{"compound": "KAuH₃", "space_group": "I4/mmm, No. 139", "method": "r²SCAN shifted to the HSE06 gap", "theoretical absorption onset relative to the band gap [eV]": 0.03, "lowest photon energy with direct absorption coefficient α_dir ≥ 10 μm⁻¹ [eV]": 2.56, "linear absorption coefficient (direct transitions, 589 nm) [per μm]": 0.00, "ideal solar cell efficiency η (thickness L = 0.5 μm, direct absorption) [%]": 12.4}
{"compound": "AlP (100) deposited on ZnGeP₂ (100), fit 3", "method": "r²SCAN+rVV10 with HSE06 band edges", "remark": "not checked against measurements", "valence band discontinuity ΔE_v (positive if higher in AlP) [eV]": -0.72, "conduction band discontinuity ΔE_c (positive if higher in AlP) [eV]": -0.32}
{"compound": "Fr2VTeSe2", "space_group": "C2/m", "method": "r²SCAN+rVV10", "max. atomic-sphere spin moment m_s [μB]": 0.50}
{"compound": "cubic Laves phase MgZn₂", "method": "MACE-MPA-0 (machine-learned potential)", "formation enthalpy [eV per atom]": -0.12, "experimental value": "MgZn2 (P63/mmc): formation enthalpy -32.7 kJ/mol (298 K, tin solution calorimetry)"}
{"compound": "C₁₀H₁₃NOS", "space_group": "P1̄, No. 2", "method": "r²SCAN+rVV10", "elastic constant C11 [GPa]": 15.6, "elastic constant C12 [GPa]": 8.9, "elastic constant C13 [GPa]": 9.4, "elastic constant C22 [GPa]": 16.3, "elastic constant C23 [GPa]": 7.8, "elastic constant C33 [GPa]": 22.3}
{"compound": "ScTe₃", "space_group": "P2₁/m, No. 11", "method": "r²SCAN+rVV10", "repeat distance per layer in the bulk [Å]": 10.64, "nearest atom-pair distance across the interlayer gap [Å]": 4.19}
{"compound": "Cu₂Ti₃Sb(PO₄)₆", "space_group": "R3, No. 146", "method": "r²SCAN+U", "atomic volume [Å3/atom]": 12.6}
{"compound": "Ba₂RhIn₂", "space_group": "C2/m, No. 12", "method": "r2SCAN", "G-modulus [GPa]": 12.5, "modulus of elasticity [GPa]": 33.2, "Poisson's ratio": 0.33, "density [g cm⁻³]": 6.23, "bulk modulus [GPa]": 30.6, "universal elastic anisotropy index": 1.2}
{"compound": "Sn6As5", "space_group": "C2/m", "method": "r²SCAN+rVV10", "reflectance at 450 nm [%]": 70, "reflectance at 550 nm [%]": 71, "reflectance at 633 nm [%]": 69, "reflectance at 650 nm [%]": 69}
{"compound": "ordered Cs₀.₅Li₀.₅GaSCl₂", "space_group": "P1, No. 1", "method": "HSE06", "atomic volume [Å3/atom]": 28.3}
{"compound": "TlSrLaBr₆", "space_group": "P3̄1c, No. 163", "method": "r²SCAN+rVV10", "thallium electric field gradient (V_zz) [×10²¹ V/m²]": 2.90, "EFG asymmetry parameter η at the Tl site": 0.00, "strontium electric field gradient (V_zz) [×10²¹ V/m²]": 1.18, "EFG asymmetry parameter η at the Sr site": 0.00, "magnitude of e²qQ/h at the Sr site [MHz]": 8.67, "highest NQR transition frequency for Sr [MHz]": 1.45}
{"compound": "Rb3Pb2NiF9", "space_group": "P-3m1", "method": "r²SCAN+U", "density-of-states mass of conduction electrons [m_0]": 2.3, "effective DOS N_c (T = 300 K) [per cm³]": 9e+19, "energy offset of the next same-spin conduction band [eV]": 0.00, "hole effective mass m_p* [m_0]": 0.88, "m*_DOS,h [m_0]": 0.87, "valence band effective density of states N_v at room temperature [per cm³]": 2e+19}
{"compound": "Sn7Si", "space_group": "R3m", "method": "PBEsol", "lowest optical phonon frequency at Γ (imaginary shown as negative) [1/cm]": 28.79}
{"compound": "KF·2H2O", "space_group": "Pmc21", "system": "F on O's site, site 2b at 0.5 0.21 0.6, in the growth that favours it most", "method": "r²SCAN+rVV10 with HSE06 band edges", "formation energy E_f of the defect with charge +1 for a Fermi level at the top of the valence band [eV]": -2.15, "formation energy E_f of the defect with charge -1 for a Fermi level at the top of the valence band [eV]": 6.56}
{"compound": "Zn₂SnSe₄", "space_group": "I4̄, No. 82", "system": "Sn vacancy", "method": "r²SCAN+rVV10 with HSE06 band edges", "remark": "further charges may be stable", "zero-phonon line (ZPL) for hole capture at q = 0 [eV]": 1.03, "relaxation energy for hole capture in charge state 0 [eV]": 0.45, "luminescence peak if a centre of charge 0 captures a hole radiatively [eV]": 0.57, "PL band width W(300 K) for hole capture by the 0 state [eV]": 0.37}
{"compound": "LaPd3Au2", "space_group": "P6/mmm", "method": "r2SCAN", "optical dielectric constant (real part, 633 nm)": -1.9, "ε_2 at 633 nm": 21}
{"compound": "BaCaV₂O₇", "space_group": "Pnma, No. 62", "system": "calculated at 300 K", "method": "r2SCAN", "a-axis lattice thermal conductivity of a single 100 nm grain [W m-1 K-1]": 0.67, "phonon thermal conductivity in the b direction inside one 100 nm grain [W m-1 K-1]": 0.98, "single-grain lattice thermal conductivity κ_l (c axis, 100 nm grain) [W m-1 K-1]": 0.78}
{"compound": "TiMo₂Si₂C₅", "space_group": "R3m, No. 160", "system": "-1% equibiaxial strain in (0001)", "method": "PET-OMAD-S (machine-learned potential)", "remark": "without LO-TO splitting", "ω_max(Γ) [1/cm]": 792}
{"compound": "TlCl (110) deposited on Ga₂AsP (100) [zincblende (110)]", "method": "r²SCAN+rVV10 with HSE06 band edges", "valence band discontinuity ΔE_v (positive if higher in TlCl) [eV]": -1.85, "conduction band discontinuity ΔE_c (positive if higher in TlCl) [eV]": -1.35}
{"compound": "FeGaRh₂O₆", "space_group": "R3, No. 146", "method": "r²SCAN+U", "formation enthalpy [eV per atom]": -1.40}
{"compound": "Y₅Ni₂Te₂", "space_group": "Cmcm, No. 63", "method": "r²SCAN+rVV10", "imaginary part of the interband dielectric function at 3 eV": 9.1, "imaginary part of the interband dielectric function at 5 eV": 7.8}
{"compound": "Y₄PuSe₅", "space_group": "Immm, No. 71", "method": "r2SCAN", "G-modulus [GPa]": 39, "modulus of elasticity [GPa]": 100}
{"compound": "Co₂TaTe₃", "space_group": "P2₁/m, No. 11", "method": "r²SCAN+rVV10", "orbital-resolved DOS at E_F for Co 3d (eV⁻¹ per Co atom)": 0.40, "orbital-resolved DOS at E_F for Ta 5d (eV⁻¹ per Ta atom)": 0.25, "orbital-resolved DOS at E_F for Te 5s (eV⁻¹ per Te atom)": 0.004, "orbital-resolved DOS at E_F for Te 5p (eV⁻¹ per Te atom)": 0.12}
{"compound": "Ba2Mg6ZnGa", "space_group": "R-3m", "method": "r2SCAN", "imaginary part of the interband dielectric function at 3 eV": 8.7, "imaginary part of the interband dielectric function at 5 eV": 2.3}
{"compound": "Sc₄HfCo₅", "space_group": "P4/mmm, No. 123", "method": "r2SCAN", "volume dependence of the magnetic moment, ∂ln m/∂ln V": 1.95, "bulk modulus [GPa]": 111}
{"compound": "LaNi₂", "space_group": "C2/m, No. 12", "method": "r2SCAN", "Bader volume averaged over La sites [Å3]": 22.1, "Bader volume averaged over Ni sites [Å3]": 16.7}
{"compound": "CaEu₂Al₂Ge₄", "space_group": "C2/m, No. 12", "method": "r2SCAN", "Bader volume averaged over Ca sites [Å3]": 15.5, "Bader volume averaged over Eu sites [Å3]": 20.4, "Bader volume averaged over Al sites [Å3]": 10.0, "Bader volume averaged over Ge sites [Å3]": 32.1}
{"compound": "Mn3SnN", "space_group": "Cmcm", "method": "PBEsol", "remark": "without LO-TO splitting", "ω_max(Γ) [1/cm]": 556}
{"compound": "InF", "space_group": "P4/nmm, No. 129", "method": "r²SCAN+rVV10", "remark": "has imaginary modes; without LO-TO splitting", "ω_max(Γ) [1/cm]": 261}
{"compound": "La8Ir3AsTe4", "space_group": "R-3m", "method": "r²SCAN+rVV10", "atomic volume [Å3/atom]": 30.6}
{"compound": "CuZrP₂", "space_group": "P4/nmm, No. 129", "method": "MACE-MPA-0 (machine-learned potential)", "lowest optical phonon frequency at Γ (imaginary shown as negative) [1/cm]": 89.47}
{"compound": "CaGa₂As₂O₇", "space_group": "R32, No. 155", "system": "neutral As vacancy, 36-site supercell, all Δμ = 0 relative to the elemental phases", "method": "PBEsol", "formation energy E_f [eV]": 7.75}